{"compound": "KAuS₂", "space_group": "P2/c, #13", "method": "HSEsol", "heat of formation [eV per atom]": -0.53}
{"compound": "InSe", "space_group": "R3̄m, #166", "lab value": "InSe (γ, R3m): hole mass = 0.73 m_e (in the basal plane, photoluminescence)", "method": "r2SCAN+rVV10", "m_h* along the heaviest direction [m_0]": 1.74, "separation ΔE between the top valence band and the next lower band at the hole band edge [eV]": 1.22, "smallest splitting between the lowest and next conduction bands near the conduction band minimum [eV]": 1.69, "closest approach in energy of the top valence band to the next lower band around the VBM [eV]": 1.12, "mean effective mass m* of the heavier charge carrier [m_0]": 0.30}
{"compound": "ordered Hf₀.₅Ti₀.₅O₂", "space_group": "I4₁/a, #88", "lab value": "HfTiO4 (orthorhombic alpha-PbO2 type, disordered, Pbcn): formation enthalpy = -2034 kJ/mol, or -3.513 eV/atom (powder, 298 K, oxide-melt solution calorimetry with tabulated oxide enthalpies)", "method": "PBE", "remark": "doubtful: it includes the strain energy of another functional's geometry", "heat of formation [eV per atom]": -3.23}
{"compound": "GaRhO3", "space_group": "P63/mmc", "method": "r2SCAN", "heat of formation [eV per atom]": -1.47}
{"compound": "BaSm₂PtO₅", "space_group": "P4/mbm, #127", "method": "r2SCAN", "remark": "4f moments left out", "total magnetic moment per atom [μB/atom]": 0.00}
{"compound": "YGa", "space_group": "Cmcm, #63", "method": "r2SCAN+rVV10, for the best-conducting or the mean polarisation", "first plasmon energy E_p (best-conducting or mean polarisation) [eV]": 13.48}
{"compound": "Li₄Ni₃Ti₂O₉", "space_group": "C2/m, #12", "method": "r2SCAN+U", "average volume per atom [Å3/atom]": 8.8}
{"compound": "Nb₂Sn", "space_group": "Cmcm, #63", "system": "element: Sn", "method": "r2SCAN, harmonic", "minimum optical phonon frequency at q = 0 (r2SCAN, imaginary given as negative) [cm⁻¹]": 92, "r2SCAN maximum zone-center phonon frequency without the nonanalytic correction [cm⁻¹]": 225, "r2SCAN frequency of the softest cell-doubling mode (imaginary shown as negative) [cm⁻¹]": 59, "frequency of the most unstable phonon mode from r2SCAN (negative, or 0 if all modes are stable) [cm⁻¹]": 0, "highest lattice vibrational frequency from the r2SCAN meta-GGA [cm⁻¹]": 231, "⟨ω_ph⟩ (r2SCAN) [cm⁻¹]": 163}
{"compound": "ScGaN2", "space_group": "P3m1", "system": "+1.5% biaxial strain in the (0001) plane", "method": "RPBE", "energy difference ΔE with respect to the unstrained lattice [meV atom⁻¹]": 4.006, "half-trace of the in-plane stress tensor (compression negative) [GPa]": 3.128}
{"compound": "LiSnN", "space_group": "P6₃mc, #186", "method": "HSE06", "computed energy band gap [eV]": 1.39}
{"compound": "Cs2Y2(SeO5)(SeO4)2", "space_group": "C2/c", "method": "r2SCAN", "heat of formation [eV per atom]": -1.78}
{"compound": "rock-salt ScN", "lab value": "Debye temperature = 721 K", "method": "PBE", "Voigt-Reuss-Hill Poisson ratio ν_VRH": 0.189, "longitudinal sound velocity v_l (polycrystalline) [km s⁻¹]": 9.845, "transverse elastic wave velocity in the polycrystal [km s⁻¹]": 6.099, "Debye characteristic temperature from elastic data [K]": 888.6}
{"compound": "Na5InSe4", "space_group": "C2/c", "method": "r2SCAN", "ρ_calc [g cm⁻³]": 3.21, "E_coh [eV per atom]": 2.95}
{"compound": "TaReS₄", "space_group": "Pm, #6", "system": "two-dimensional structure, 2L", "method": "PBE+D3(BJ)", "cleaving energy [J/m²]": 0.57}
{"compound": "Sc₃PbC", "space_group": "Pm3̄m, #221", "method": "linear response in r2SCAN", "electron-phonon mass enhancement parameter λ at the r2SCAN level": 0.19}
{"compound": "LaAgSi2", "space_group": "Cmcm", "method": "PBEsol with the coupling to phonons", "electronic heat capacity coefficient γ_el [mJ/(mol K²)]": 3.30}
{"compound": "RhBi₃", "space_group": "Pnma, #62", "lab value": "density = 11.34 g/cm³ (powder, 293 K, annealed at 250 C, immersion in CCl4)", "method": "r2SCAN+D4", "ρ_calc [g cm⁻³]": 11.19, "formation energy ΔE_cp relative to the most competing phases [meV atom⁻¹]": 49, "DOS(E_F) [per eV per atom]": 0.53}
{"compound": "wurtzite MgS", "space_group": "P6₃mc, #186", "lab value": "MgS (Fm-3m): volume = 17.61 Å³/atom (diffraction)", "method": "r2SCAN", "average volume per atom [Å3/atom]": 22.7}
{"compound": "InSb", "space_group": "P4/mmm, #123", "method": "PBE", "electronic density of states near the Fermi level (within about 0.2 eV) [states/eV per atom]": 0.500, "mean Fermi speed [10⁵ m/s]": 9.942}
{"compound": "UOF₂", "space_group": "Cmcm, #63", "method": "r2SCAN", "ρ_calc [g cm⁻³]": 9.81, "E_coh [eV per atom]": 6.38}
{"compound": "Nb3V3As2", "space_group": "R32", "method": "r2SCAN", "electronic density of states near the Fermi level (within about 0.4 eV) [states/eV per atom]": 0.610, "enthalpy of mixing ΔH_mix from the Pm3̄n end members V₃As and Nb₃As [meV atom⁻¹]": 59.85}
{"compound": "Mn(OH)₂", "space_group": "P2₁2₁2₁, #19", "lab value": "Mn(OH)2 (P-3m1): volume = 8.20 Å³/atom (300 K, diffraction)", "method": "PBE", "average volume per atom [Å3/atom]": 11.4}
{"compound": "RbI2Br", "space_group": "Pnma", "method": "r2SCAN", "r2SCAN electronic dielectric constant": 4.36}
{"compound": "LiPdAl₂", "space_group": "Fm3̄m, #225", "method": "r2SCAN", "ρ_calc [g cm⁻³]": 4.96, "formation energy ΔE_cp relative to the most competing phases [meV atom⁻¹]": -23, "DOS(E_F) [per eV per atom]": 0.22}